Calculated properties

Calculations on tetragonal Al1 Ga2 (P4/mmm) with r²SCAN (remark: metallic, and in good metals electrons carry most of the heat) yield a bulk/shear modulus ratio of 7.55, a longitudinal acoustic velocity of 3.68 km s⁻¹, a transverse sound velocity of 1.23 km s⁻¹, an average acoustic velocity of 1.40 km s⁻¹, a θ_D of 160 K and a minimum lattice contribution to the thermal conductivity of 0.50 W/m·K.
With r²SCAN, we obtain for orthorhombic Fe1 Ir5 (Amm2) (remark: metallic, and in good metals electrons carry most of the heat) a bulk/shear modulus ratio of 2.24, a longitudinal acoustic velocity of 5.11 km s⁻¹, a transverse sound velocity of 2.70 km s⁻¹, an average acoustic velocity of 3.02 km s⁻¹, a θ_D of 373 K and a minimum lattice contribution to the thermal conductivity of 1.0 W/m·K.
Calculations on beta-zinc diphosphide (P21/c) with r²SCAN yield a bulk/shear modulus ratio of 1.60, a longitudinal acoustic velocity of 6.21 km s⁻¹, a transverse sound velocity of 3.62 km s⁻¹, an average acoustic velocity of 4.02 km s⁻¹, a θ_D of 443 K and a minimum lattice contribution to the thermal conductivity of 1.0 W/m·K. Experiment gives ZnP2 (P21/c) a Debye temperature of 288 K (β, monoclinic).
Calculations on monoclinic Ca2 O6 Sc1 W1 (P21/c) with r2SCAN+U yield a bulk/shear modulus ratio of 1.98, a longitudinal acoustic velocity of 7.02 km s⁻¹, a transverse sound velocity of 3.86 km s⁻¹, an average acoustic velocity of 4.30 km s⁻¹, a θ_D of 558 K and a minimum lattice contribution to the thermal conductivity of 1.6 W/m·K.
Calculations on Ca3Ga3SbSi2O14 (P321) with r²SCAN yield a bulk/shear modulus ratio of 2.89, a longitudinal acoustic velocity of 6.28 km s⁻¹, a transverse sound velocity of 3.06 km s⁻¹, an average acoustic velocity of 3.44 km s⁻¹, a θ_D of 443 K and a minimum lattice contribution to the thermal conductivity of 1.3 W/m·K.
With r²SCAN, we obtain for hexagonal Ba5 In1 Zn5 (P-6m2) (remark: metallic, and in good metals electrons carry most of the heat) a bulk/shear modulus ratio of 1.93, a longitudinal acoustic velocity of 2.83 km s⁻¹, a transverse sound velocity of 1.57 km s⁻¹, an average acoustic velocity of 1.74 km s⁻¹, a θ_D of 164 K and a minimum lattice contribution to the thermal conductivity of 0.33 W/m·K.
With r²SCAN, we obtain for cubic Ga6 Pd7 Sc4 (Im-3m) (remark: metallic, and in good metals electrons carry most of the heat) a bulk/shear modulus ratio of 2.10, a longitudinal acoustic velocity of 5.13 km s⁻¹, a transverse sound velocity of 2.77 km s⁻¹, an average acoustic velocity of 3.09 km s⁻¹, a θ_D of 362 K and a minimum lattice contribution to the thermal conductivity of 0.92 W/m·K.
With r²SCAN, we obtain for monoclinic Rh1 Sr1 Zn11 (C2/m) (remark: metallic, and in good metals electrons carry most of the heat) a bulk/shear modulus ratio of 2.52, a longitudinal acoustic velocity of 4.16 km s⁻¹, a transverse sound velocity of 2.12 km s⁻¹, an average acoustic velocity of 2.38 km s⁻¹, a θ_D of 282 K and a minimum lattice contribution to the thermal conductivity of 0.74 W/m·K.
With r²SCAN, we obtain for orthorhombic Fe6 Ge6 Y1 (Cmcm) (remark: metallic, and in good metals electrons carry most of the heat) a bulk/shear modulus ratio of 1.58, a longitudinal acoustic velocity of 5.55 km s⁻¹, a transverse sound velocity of 3.26 km s⁻¹, an average acoustic velocity of 3.61 km s⁻¹, a θ_D of 443 K and a minimum lattice contribution to the thermal conductivity of 1.1 W/m·K. In experiments on it, the Debye temperature is 486 K (calorimetric, T³ term of the heat capacity).
With r²SCAN, we obtain for Mg3PdAu2 (P4/mmm) (remark: metallic, and in good metals electrons carry most of the heat) a bulk/shear modulus ratio of 2.66, a longitudinal acoustic velocity of 3.92 km s⁻¹, a transverse sound velocity of 1.96 km s⁻¹, an average acoustic velocity of 2.20 km s⁻¹, a θ_D of 255 K and a minimum lattice contribution to the thermal conductivity of 0.66 W/m·K.
Calculations on MnRh3In2 (P-3m1) with r²SCAN (remark: metallic, and in good metals electrons carry most of the heat) yield a bulk/shear modulus ratio of 2.19, a longitudinal acoustic velocity of 5.16 km s⁻¹, a transverse sound velocity of 2.75 km s⁻¹, an average acoustic velocity of 3.07 km s⁻¹, a θ_D of 365 K and a minimum lattice contribution to the thermal conductivity of 0.95 W/m·K.
With r²SCAN, we obtain for rhombohedral Ba4 O12 Rh3 Zr1 (R-3m) (remark: metallic, and in good metals electrons carry most of the heat) a bulk/shear modulus ratio of 2.61, a longitudinal acoustic velocity of 5.37 km s⁻¹, a transverse sound velocity of 2.70 km s⁻¹, an average acoustic velocity of 3.03 km s⁻¹, a θ_D of 375 K and a minimum lattice contribution to the thermal conductivity of 1.0 W/m·K.
With r²SCAN, we obtain for monoclinic Au1 Fe2 Pd8 (C2/m) (remark: metallic, and in good metals electrons carry most of the heat) a bulk/shear modulus ratio of 3.13, a longitudinal acoustic velocity of 4.61 km s⁻¹, a transverse sound velocity of 2.18 km s⁻¹, an average acoustic velocity of 2.45 km s⁻¹, a θ_D of 297 K and a minimum lattice contribution to the thermal conductivity of 0.83 W/m·K.
Calculations on rhombohedral Br2 Fr1 I1 (R-3m) with r2SCAN+rVV10 yield a bulk/shear modulus ratio of 1.90, a longitudinal acoustic velocity of 2.11 km s⁻¹, a transverse sound velocity of 1.18 km s⁻¹, an average acoustic velocity of 1.31 km s⁻¹, a θ_D of 114 K and a minimum lattice contribution to the thermal conductivity of 0.21 W/m·K.
Calculations on Sc4Pd2PtAg (R-3m) with r²SCAN (remark: metallic, and in good metals electrons carry most of the heat) yield a bulk/shear modulus ratio of 2.97, a longitudinal acoustic velocity of 4.66 km s⁻¹, a transverse sound velocity of 2.24 km s⁻¹, an average acoustic velocity of 2.52 km s⁻¹, a θ_D of 285 K and a minimum lattice contribution to the thermal conductivity of 0.73 W/m·K.
With r²SCAN, we obtain for trigonal Al1 Ca1 O6 Te1 (P-31c) (remark: metallic, and in good metals electrons carry most of the heat) a bulk/shear modulus ratio of 2.25, a longitudinal acoustic velocity of 6.39 km s⁻¹, a transverse sound velocity of 3.38 km s⁻¹, an average acoustic velocity of 3.78 km s⁻¹, a θ_D of 487 K and a minimum lattice contribution to the thermal conductivity of 1.4 W/m·K.